First-principles data

LaMnIrGe2 (space group I-4m2) by r2SCAN => electronic density of states at the Fermi level N(E_F) 0.40 per eV per atom
LiTa3O8 (space group C2/c), Ti on Ta's site, site 8f at 0.24 0.09 0.75 by HSE06 (remark: further charges may be stable) => (3+/+) CTL above the VBM 0.89 eV, (3+/+) CTL below the CBM 4.09 eV, (+/−) CTL above the VBM 1.31 eV, (+/−) CTL below the CBM 3.67 eV, (−/2−) CTL above the VBM 4.57 eV, (−/2−) CTL below the CBM 0.41 eV
C10H8N3O6V (space group #5) by rVV10 => volume per atom 9.9 Å3/atom; vs measured: volume = 10.31 Å³/atom (293 K, diffraction)
Na2AmO2(BO3) (space group Cmcm) by r2SCAN => m*_h,b 2.4 m_0, hole effective mass along a 9.1 m_0
Nd3Ga3Ge2O10S3 (space group #190) by HSE06+D3 => ΔH_f -2.31 eV/atom
TaHS (space group #164) by HSE06 => theoretical band gap in the presence of spin-orbit coupling 0.00 eV
CaMn2As2 (space group #164) by GW (G₀W₀@r²SCAN) => theoretical band gap 0.92 eV
K2CeCu2Se4 (space group #12) by r²SCAN+rVV10 => abs(C_Q) for Cu 6.30 MHz, highest zero-field quadrupole resonance frequency of the Cu nuclei 3.52 MHz
inverse spinel dizinc stannate (space group #74), zinc vacancy, Wyckoff position 4c at (0.25, 0.25, 0.25), growth conditions giving the defect its lowest formation energy by r²SCAN with HSE06 band edges (remark: further charges may be stable) => defect formation enthalpy with the Fermi energy at midgap 3.31 eV
P-421c Pd4Se(100) on F-43m ZnS(110) by r²SCAN+rVV10 (remark: this method failed a lab check: work of separation) => W_sep 1.77 J/m^2
ZnP (space group #61), holes by HSE06 + SOC => largest ratio of power factor to scattering time at room temperature 6.7 ×10¹⁰ W/(m K² s), largest ratio of power factor to scattering time at 600 K 17 ×10¹⁰ W/(m K² s), largest ratio of power factor to scattering time at 900 K 30 ×10¹⁰ W/(m K² s)
tetragonal sodium metatantalate by r2SCAN (remark: has imaginary modes; without LO-TO splitting) => ω_max(Γ) 921 1/cm
Ta2VPd9 (space group #164) by PBEsol => incompressibility 222 GPa
wurtzite boron monophosphide (space group #186), biaxial ε_∥ = +1%, (10-10) plane by r²SCAN0 => volume per atom 11.7 Å3/atom; vs measured: unstrained BP (F-43m): volume = 11.77 Å³/atom (diffraction)
PbZnF6 (space group R-3) by r2SCAN => energy above hull (E_hull) 0.0 meV/atom, cohesive energy of the solid 3.49 eV/atom, mass density 5.80 g cm⁻³, energy of formation including the spin-orbit interaction -2.252 eV/atom
HgTe (space group F-43m), holes by HSE06 + SOC => thermoelectric power (TEP) at room temperature with doping of 1e+18 per cubic centimetre -22 μV/K, thermoelectric power (TEP) at room temperature with doping of 1e+19 per cubic centimetre 160 μV/K, thermoelectric power (TEP) at room temperature with doping of 1e+20 per cubic centimetre 78 μV/K